Computed values

## Ti2Nb2In in C2/m
r2SCAN results
magnitude of CQ(Nb): 50.6 MHz
max. NQR freq. (Nb): 8.37 MHz
EFG tensor eigenvalue Vzz for In: 10.9 ×10²¹ V/m²
In quadrupolar asymmetry parameter ηQ: 0.36
magnitude of CQ(In): 203 MHz
max. NQR freq. (In): 33.5 MHz

## LaAu2Zn4 in P4_2/mnm
r2SCAN results
EFG tensor eigenvalue Vzz for La: 6.48 ×10²¹ V/m²
La quadrupolar asymmetry parameter ηQ: 0.38
magnitude of CQ(La): 32.3 MHz
max. NQR freq. (La): 6.82 MHz
EFG tensor eigenvalue Vzz for Zn: 3.45 ×10²¹ V/m²
Zn quadrupolar asymmetry parameter ηQ: 0.18

## IrAl3 in P2/c, on the lattice of AgAl3
rev-vdW-DF2 results
average DOS within approximately ±0.2 eV of the Fermi level: 0.425 states/eV per atom

## NbCrCo in Imma, P = 12 GPa
PBEsol results
average volume per atom: 12.3 Å³ per atom

## Li2CO3 in P6_3/mcm
r2SCAN results
second-order elastic constant C11: 224 GPa
second-order elastic constant C12: 61.7 GPa
second-order elastic constant C13: -2.9 GPa
second-order elastic constant C33: 195 GPa
second-order elastic constant C44: 15.1 GPa

## MgPSeS2 in C2/m
r2SCAN+rVV10 results
frequency of the highest phonon mode: 601 cm-1
highest Γ-point LO phonon wavenumber: 594 cm-1
⟨ωph⟩: 256 cm-1
TD derived from the average phonon frequency: 491 K
max. phononic bandgap width: 84 cm-1
zero-point energy: 47.6 meV atom⁻¹

## Hf6MnZn5 in Immm
r2SCAN results
incompressibility: 133 GPa

## Ag2CuHF6 in Pmn2_1
r2SCAN+U results
shortest H–F distance: 1.00 Å
shortest Cu–F distance: 1.87 Å
shortest Ag–F distance: 2.21 Å

## Cu2ZnSnTe3Se in Cm
r2SCAN results
remark: with spin-orbit coupling
decomposition energy ΔEd (compound minus competing phases): 41 meV atom⁻¹

## Ba3Sc2MoO9 in P-3m1
r2SCAN results
centroid of the Ba-projected phonon DOS: 102 cm-1
centroid of the Sc-projected phonon DOS: 291 cm-1
centroid of the Mo-projected phonon DOS: 268 cm-1
centroid of the O-projected phonon DOS: 379 cm-1

## AlVMoO7 in Pnma, (100) surface, ending in O over MoO2
r2SCAN results
surface energy per unit area: 0.39 J m-2

## Sb4Se3S3 in Pmc2_1, Se vacancy (V_Se), site at 0 0.05 0.69, multiplicity 2, Wyckoff letter a
HSE06 results
remark: further charges may be stable
(2+/0) transition level above the valence band: 1.09 eV
(2+/0) transition level below the conduction band: 0.40 eV

## MnRh2Ge4 in P4/mmm
SevenNet-l3i5 (machine-learned potential) results
formation energy per atom: -0.25 eV atom⁻¹

## NaIO3 in Pnma
r2SCAN results
formation energy per atom: -0.96 eV atom⁻¹
observed: formation enthalpy = -481.8 kJ/mol (298.15 K, National Bureau of Standards evaluation of thermochemical measurements)

## ZrCl2 in P-1
HSE06 results
magnitude of the largest Zr magnetic moment within atomic spheres: 0.19 Bohr magnetons

## MgIn2Te2Se2 in C2
r2SCAN+rVV10 results
electron effective mass m*: 0.20 mₑ

## Th4AmO10 in I4/mmm
r2SCAN results
interband contribution to ε2 at 0.5 eV: 3.7
interband contribution to ε2 at 0.75 eV: 0.02
interband contribution to ε2 at 1 eV: 0.34
interband contribution to ε2 at 1.25 eV: 0.69
interband contribution to ε2 at 1.5 eV: 0.71
interband contribution to ε2 at 2 eV: 0.33

## VZnSe2 in P-4m2, in the VMnSe2 lattice
rVV10 results
mean nearest-neighbour distance: 2.529 Å
mean distance d_avg of the 8 nearest atoms from the Zn site: 2.549 Å

## Pb2MnNSb in P4/mmm
PET-OMat-S (machine-learned potential) results
remark: not the ground state
lowest optical phonon frequency at Γ (imaginary shown as negative): -123.6 cm-1

## Heusler Rh2MnSn in Fm-3m
r2SCAN results
average volume per atom: 15.3 Å³ per atom
observed: volume = 15.27 Å³/atom (diffraction)

## Im-3m Li(110)/P4/mmm MnAl(201) stack, fit 4
r2SCAN+rVV10 results
work of separation W_sep: 1.77 J m-2
d_min (film–substrate): 2.61 Å
CPD: -1.15 eV

## AgCrTeO6 in Cc
r2SCAN results
computed energy gap: 0.31 eV

## YHBr2 in P6_3/mmc, -1.2% equibiaxial strain in (0001)
r2SCAN+D3(BJ) results
remark: without LO-TO splitting
highest optical phonon frequency at Γ: 1179 cm-1

## R-3m PtCoO2(01-12) on F-43m AlSb(110)
r2SCAN+rVV10 with HSE06 band edges results
remark: this method failed a lab check: a barrier's change between two metals on one substrate
barrier height ΦBn: 0.779 eV
barrier height ΦBp: 0.775 eV

## ZrTaP in Pnma
r2SCAN+rVV10 results
shear modulus: 112 GPa
Young's modulus of elasticity: 283 GPa

## CaRu2Ge2B in P4/mmm
r2SCAN results
shear modulus: 87.7 GPa
Young's modulus of elasticity: 219 GPa
Poisson's ratio: 0.25
mass density: 6.98 g/cm³
inverse volume compressibility: 142 GPa
elastic anisotropy index Aᵁ: 0.79

## Al3GaO4 in C2, +2% equibiaxial strain in (001)
MS2 results
directionally averaged hole effective mass (harmonic mean): 1.226 mₑ

## La6As2PTe3 in C2/m
r2SCAN+rVV10 results
As 4p-band center vs. EF (occupied states): -2.57 eV
per-atom electron population of the occupied P(3p) states: 3.8
P 3p-band center vs. EF (occupied states): -2.67 eV
per-atom electron population of the occupied Te(5s) states: 1.6
Te 5s-band center vs. EF (occupied states): -11.87 eV
per-atom electron population of the occupied Te(5p) states: 4.4

## ZrNBr on MoSi2N4
r2SCAN+rVV10 results
interfacial binding energy (Eb): 17.21 meV/Å²
interfacial distance: 3.381 Å
potential step due to the interface dipole: 0.022 eV

## Ti2Al4C5 in R-3m
r2SCAN results
Re(ε) at 633 nm: 1.5
ε″(633 nm): 12

## Ba2Zn4InGe3 in P-4m2
r2SCAN results
per-atom electron population of the occupied Ba(5p) states: 6.0
Ba 5p-band center vs. EF (occupied states): -13.53 eV
per-atom electron population of the occupied Zn(3d) states: 10
Zn 3d-band center vs. EF (occupied states): -7.48 eV
per-atom electron population of the occupied In(5s) states: 1.5
In 5s-band center vs. EF (occupied states): -5.31 eV

## HoRu2P2 in I4/mmm
r2SCAN results
interband contribution to ε2 at 3 eV: 13
interband contribution to ε2 at 5 eV: 11